Computed values

[PET-OMAD-S (machine-learned potential)] L12 Pt3Sn in Pm-3m, No. 221: lowest optical phonon at the zone centre (negative if imaginary) = 92.06 cm⁻¹, mean linear thermal expansion coefficient at 300 K = 10.94 10⁻⁶/K, mean Grüneisen parameter at 300 K = 2.678, heat capacity at constant pressure at 300 K = 99.80 J/(mol K), entropy at 298.15 K = 173.36 J/(mol K)
[DFT (PBEsol)] γ-MoC in P-6m2: lowest optical phonon at the zone centre (negative if imaginary) = 547.4 cm⁻¹, mean linear thermal expansion coefficient at 300 K = 3.741 10⁻⁶/K, thermal expansion coefficient across the c axis at 300 K = 3.883 10⁻⁶/K, thermal expansion coefficient along the c axis at 300 K = 3.456 10⁻⁶/K, mean Grüneisen parameter at 300 K = 1.472, heat capacity at constant pressure at 300 K = 34.84 J/(mol K); vs expt.: MoC (phase not stated): linear thermal expansion coefficient 5.95 10⁻⁶/K (273 to 1073 K), linear thermal expansion coefficient 5.67 10⁻⁶/K (298 to 1273 K), heat capacity 30.9 J/(mol K) (298.15 K)
[PET-OMAD-S (machine-learned potential)] antifluorite K2Se: lowest optical phonon at the zone centre (negative if imaginary) = 115.8 cm⁻¹, mean linear thermal expansion coefficient at 300 K = 30.83 10⁻⁶/K, mean Grüneisen parameter at 300 K = 1.415, heat capacity at constant pressure at 300 K = 76.23 J/(mol K), entropy at 298.15 K = 135.93 J/(mol K)
[PET-OMAD-S (machine-learned potential)] cubic perovskite BaSnO3, at 10 GPa: lowest optical phonon at the zone centre (negative if imaginary) = 140.5 cm⁻¹, mean linear thermal expansion coefficient at 300 K = 6.027 10⁻⁶/K, mean Grüneisen parameter at 300 K = 1.367, heat capacity at constant pressure at 300 K = 102.25 J/(mol K), entropy at 298.15 K = 117.85 J/(mol K); vs expt.: BaSnO3 (cubic, Pm-3m) at ambient pressure: linear thermal expansion coefficient 9.3 10⁻⁶/K (ceramic, 273 to 593 K)
[DFT (PBEsol)] ordered AlAs0.75Sb0.25 in I-42m, No. 121: lowest optical phonon at the zone centre (negative if imaginary) = 81.20 cm⁻¹, mean linear thermal expansion coefficient at 300 K = 3.500 10⁻⁶/K, mean Grüneisen parameter at 300 K = 0.462, heat capacity at constant pressure at 300 K = 44.64 J/(mol K), entropy at 298.15 K = 58.76 J/(mol K)
[DFT (PBEsol)] KInTe2 in I4/mcm, No. 140: lowest optical phonon at the zone centre (negative if imaginary) = 46.62 cm⁻¹, mean linear thermal expansion coefficient at 300 K = 27.54 10⁻⁶/K, thermal expansion coefficient across the c axis at 300 K = 32.28 10⁻⁶/K, thermal expansion coefficient along the c axis at 300 K = 18.07 10⁻⁶/K, mean Grüneisen parameter at 300 K = 1.285, heat capacity at constant pressure at 300 K = 100.80 J/(mol K)
[PET-OMAD-S (machine-learned potential)] HgMg2S3 in P3m1, No. 156: lowest optical phonon at the zone centre (negative if imaginary) = 34.82 cm⁻¹, mean linear thermal expansion coefficient at 300 K = 2.587 10⁻⁶/K, mean Grüneisen parameter at 300 K = 0.275, heat capacity at constant pressure at 300 K = 135.30 J/(mol K), entropy at 298.15 K = 195.00 J/(mol K)
[DFT (PBEsol)] YRh2 in Fd-3m: lowest optical phonon at the zone centre (negative if imaginary) = 69.95 cm⁻¹, mean linear thermal expansion coefficient at 300 K = 8.589 10⁻⁶/K, mean Grüneisen parameter at 300 K = 1.905, heat capacity at constant pressure at 300 K = 73.80 J/(mol K), entropy at 298.15 K = 107.94 J/(mol K)
[PET-OMAD-S (machine-learned potential)] KZnSb in P63/mmc, No. 194: lowest optical phonon at the zone centre (negative if imaginary) = 37.70 cm⁻¹, mean linear thermal expansion coefficient at 300 K = 26.21 10⁻⁶/K, thermal expansion coefficient across the c axis at 300 K = 7.036 10⁻⁶/K, thermal expansion coefficient along the c axis at 300 K = 64.55 10⁻⁶/K, mean Grüneisen parameter at 300 K = 1.369, heat capacity at constant pressure at 300 K = 75.06 J/(mol K)
[PET-OMAD-S (machine-learned potential)] anatase TiO2: lowest optical phonon at the zone centre (negative if imaginary) = 124.6 cm⁻¹, mean linear thermal expansion coefficient at 300 K = 6.415 10⁻⁶/K, mean Grüneisen parameter at 300 K = 1.272, heat capacity at constant pressure at 300 K = 56.61 J/(mol K), entropy at 298.15 K = 52.50 J/(mol K); vs expt.: linear thermal expansion coefficient 10.2 10⁻⁶/K (anatase, polycrystal), heat capacity 55.3 J/(mol K) (anatase, 298.15 K), standard entropy 50 J/(mol K) (anatase, 298.15 K); TiO2 (rutile, P42/mnm): Grüneisen parameter 1.657 (298 K, thermal, from Hill average bulk modulus, resonance)
[DFT (PBEsol)] InI in Cmcm, No. 63: lowest optical phonon at the zone centre (negative if imaginary) = 22.64 cm⁻¹, mean linear thermal expansion coefficient at 300 K = 40.20 10⁻⁶/K, mean Grüneisen parameter at 300 K = 2.127, heat capacity at constant pressure at 300 K = 53.34 J/(mol K), entropy at 298.15 K = 117.18 J/(mol K); vs expt.: linear thermal expansion coefficient 66 10⁻⁶/K (along c, 298 to 498 K, X-ray diffraction), heat capacity 12.394 cal/(mol K) (298 K), standard entropy 130 J/(mol K) (298 K)
[PET-OMAD-S (machine-learned potential)] HfPtSi in F-43m, No. 216: lowest optical phonon at the zone centre (negative if imaginary) = 181.2 cm⁻¹, mean linear thermal expansion coefficient at 300 K = 7.491 10⁻⁶/K, mean Grüneisen parameter at 300 K = 1.749, heat capacity at constant pressure at 300 K = 70.08 J/(mol K), entropy at 298.15 K = 95.76 J/(mol K)
[DFT (PBEsol)] CuAu-ordered Ga2PAs in P-4m2: lowest optical phonon at the zone centre (negative if imaginary) = 84.57 cm⁻¹, mean linear thermal expansion coefficient at 300 K = 5.469 10⁻⁶/K, thermal expansion coefficient across the c axis at 300 K = 5.396 10⁻⁶/K, thermal expansion coefficient along the c axis at 300 K = 5.615 10⁻⁶/K, mean Grüneisen parameter at 300 K = 0.720, heat capacity at constant pressure at 300 K = 90.56 J/(mol K); vs expt.: GaP0.5As0.5 (alloy, F-43m): linear thermal expansion coefficient 5.91 10⁻⁶/K (lattice constant measurements)
[PET-OMAD-S (machine-learned potential)] CoCu2Al in P4/mmm, No. 123: lowest optical phonon at the zone centre (negative if imaginary) = 180.0 cm⁻¹, mean linear thermal expansion coefficient at 300 K = 11.85 10⁻⁶/K, mean Grüneisen parameter at 300 K = 1.786, heat capacity at constant pressure at 300 K = 92.60 J/(mol K), entropy at 298.15 K = 108.00 J/(mol K)
[PET-OMAD-S (machine-learned potential)] SrWS4 in I41/a, No. 88: lowest optical phonon at the zone centre (negative if imaginary) = 39.86 cm⁻¹, mean linear thermal expansion coefficient at 300 K = 15.57 10⁻⁶/K, mean Grüneisen parameter at 300 K = 1.154, heat capacity at constant pressure at 300 K = 137.76 J/(mol K), entropy at 298.15 K = 213.48 J/(mol K)
[PET-OMAD-S (machine-learned potential)] KTaO3 in Pm-3m, No. 221, at 2 GPa: lowest optical phonon at the zone centre (negative if imaginary) = 121.3 cm⁻¹, mean linear thermal expansion coefficient at 300 K = 5.521 10⁻⁶/K, mean Grüneisen parameter at 300 K = 1.247, heat capacity at constant pressure at 300 K = 101.65 J/(mol K), entropy at 298.15 K = 110.50 J/(mol K); vs expt.: KTaO3 (Pm-3m) at ambient pressure: linear thermal expansion coefficient 6.8 10⁻⁶/K (single crystal), heat capacity 100 J/(mol K) (powder, 303.15 K, differential scanning calorimetry); KTaO3 (cubic perovskite, Pm-3m) at ambient pressure: Grüneisen parameter 1.4 (298 K)